Computed values

r2SCAN+U predicts that KV(SO4)2 (R-3) has a calculated Eg of 1.68 eV.
HSEsol gives SrCuMnGe2 (I-4m2, No. 119) a cell volume per atom of 19.3 Å³ per atom.
PET-MAD-S 1.6 (machine-learned potential) gives NbMo7C4 (P3m1) an enthalpy of formation of -0.17 eV atom⁻¹.
r2SCAN meta-GGA predicts that Ba3Sc2UO9 (P-3m1, No. 164) has a mean net atomic charge of Ba from Bader analysis of 1.59 e, a mean net atomic charge of Sc from Bader analysis of 2.08 e, a mean net atomic charge of U from Bader analysis of 2.91 e and a mean net atomic charge of O from Bader analysis of -1.31 e.
r2SCAN meta-GGA gives CsPbCO3F (P-6m2, No. 187) (+1.5% biaxial strain in the (0001) plane, other dimensions held) a softest optical mode frequency at q = 0 (negative if unstable) of -103.1 1/cm.
r2SCAN+U and HSE06 predicts that ZnNiF5 (C2/c, No. 15) has an optical permittivity ε_opt of 2.86, an ionic contribution to the dielectric constant of 4.57, a refractive index of 1.69, a refractive index anisotropy (Δn) of 0.212, a normal-incidence reflectance below the band gap of 0.066 and an optical polarizability of 7.43 Å³ per formula unit.
rev-vdW-DF2 gives CdCN2 (R-3m, No. 166) (-1% biaxial strain in the (0001) plane) a cell volume per atom of 13.3 Å³ per atom. Measurements on unstrained CdCN2 (R-3m) find a volume of 13.10 Å³/atom (diffraction).
HSE06 + SOC gives p-type conduction in MgHfN2 (R-3m, No. 166) a thermoelectric power (TEP) at 900 K with doping of 1e+18 per cubic centimetre of 743 μV/K, a thermoelectric power (TEP) at 900 K with doping of 1e+19 per cubic centimetre of 545 μV/K, a thermoelectric power (TEP) at 900 K with doping of 1e+20 per cubic centimetre of 350 μV/K and a thermoelectric power (TEP) at 900 K with doping of 1e+21 per cubic centimetre of 173 μV/K.
r2SCAN+rVV10 predicts that Rb2HfI2Cl4 (I4/mmm, No. 139) has an electric field gradient (EFG) Vzz at chlorine nuclei of 4.46 ×10²¹ V/m², a Cl-site field-gradient asymmetry parameter of 0.17, a magnitude of e²qQ/h at the Cl site of 8.81 MHz and a highest Cl NQR frequency of 4.43 MHz.
r2SCAN meta-GGA predicts that Au2GeBi (R-3m, No. 166) has an ωp of 8.29 eV, a Fermi velocity vF (rms) of 12.0 ×10⁵ m/s, a ρλ of 8.96 ×10⁻¹⁶ Ω m², an ωp,min of 7.58 eV, an ωp,max of 8.62 eV and a ρλ product along the best axis of 8.38 ×10⁻¹⁶ Ω m².
r2SCAN meta-GGA predicts that BaGaAlO4 (C2, No. 5) has an upper bound on the polarization switching barrier of 239 meV/atom, an upper bound on the polar well depth of 142 meV/atom, an intrinsic coercive field Ec (upper bound) of 402 MV/cm and a nonpolar reference energy per atom above the polar state of 142 meV/atom.
r2SCAN meta-GGA gives FrTaF6 (R-3) an n-type DOS effective mass of 25 m0, an effective density of states in the conduction band at 300 K of 3.2e+21 cm^-3, a splitting between the lowest and second-lowest conduction bands of 0.00 eV, a hole mass of 18 m0, a DOS effective mass m*_DOS (holes) of 39 m0 and an effective density of states in the valence band at 300 K of 6e+21 cm^-3.